GGA-PBEsol gives hexagonal potassium antimonide a shear modulus (Hill average) of 6.83 GPa, a Young's modulus (Hill average) of 17.44 GPa, an elastic constant C11 of 24.84 GPa, an elastic constant C12 of 11.48 GPa and an elastic constant C13 of 3.91 GPa.
EAM (force field) gives intermetallic TiW2 (P-3m1, trigonal) a shear modulus (Hill average) of 98.90 GPa, a Young's modulus (Hill average) of 254.3 GPa, an elastic constant C11 of 350.2 GPa, an elastic constant C12 of 128.5 GPa, an elastic constant C13 of 112.4 GPa and an elastic constant C33 of 370.3 GPa.
PET-OMat-S (machine-learned potential) predicts that BaZrPCl (R3m, rhombohedral) has a shear modulus (Hill average) of 19.59 GPa, a Young's modulus (Hill average) of 51.00 GPa, an elastic constant C11 of 70.18 GPa, an elastic constant C12 of 27.27 GPa, an elastic constant C13 of 31.19 GPa and an elastic constant C33 of 66.28 GPa.
GGA-PBEsol gives potassium chloride a shear modulus (Hill average) of 10.01 GPa, a Young's modulus (Hill average) of 25.48 GPa, an elastic constant C11 of 43.54 GPa, an elastic constant C12 of 6.16 GPa and an elastic constant C44 of 6.42 GPa. In experiments on it, the shear modulus is 9.3 GPa, the Young's modulus is 24 GPa (298 K, forged single crystal), the C11 is 40.5 GPa (sylvite, single crystal, 298 K), the C12 is 6.9 GPa (sylvite, single crystal, 298 K) and the C44 is 6.6 GPa (NaCl structure, at very low temperature).
PET-OMat-S (machine-learned potential) gives B2 MgAg a shear modulus (Hill average) of 28.20 GPa, a Young's modulus (Hill average) of 73.50 GPa, an elastic constant C11 of 79.41 GPa, an elastic constant C12 of 53.61 GPa, an elastic constant C44 of 47.26 GPa and a Poisson's ratio (Hill average) of 0.303. Experiment gives it a C11 of 85 GPa, a C12 of 56.35 GPa (single crystal, 300 K, ultrasonic pulse-echo) and a C44 of 49.4 GPa (beta', single crystal, 200 K).
GGA-PBEsol predicts that B3N2As (I-4m2, tetragonal) has a shear modulus (Hill average) of 223.3 GPa, a Young's modulus (Hill average) of 518.6 GPa, an elastic constant C11 of 566.4 GPa, an elastic constant C12 of 57.08 GPa and an elastic constant C13 of 132.7 GPa.
PET-OMAD-S (machine-learned potential) gives ZrSc3N4 (Pm-3m) a shear modulus (Hill average) of 173.0 GPa, a Young's modulus (Hill average) of 405.9 GPa, a highest zone-centre vibration of the computed cell of 535.8 cm⁻¹, an energy of mixing from ZrN and ScN in the Fm-3m structure of -37.76 meV/atom, a Poisson's ratio (Hill average) of 0.173 and a longitudinal speed of sound in a polycrystal of 9.172 km/s.
GGA-PBEsol gives aluminum nitride (uniaxially strained by +2.4% along [1-100]) a shear modulus (Hill average) of 117.6 GPa, a Young's modulus (Hill average) of 292.9 GPa, an energy relative to the unstrained cell of 5.847 meV/atom, a uniaxial stress, positive in tension of 7.556 GPa and a Poisson's ratio (Hill average) of 0.245. In the lab, unstrained AlN (P63mc) shows a shear modulus of 130 GPa, a Young's modulus of 300 GPa (ceramic, 95% purity, zero open porosity) and a Poisson's ratio of 0.26.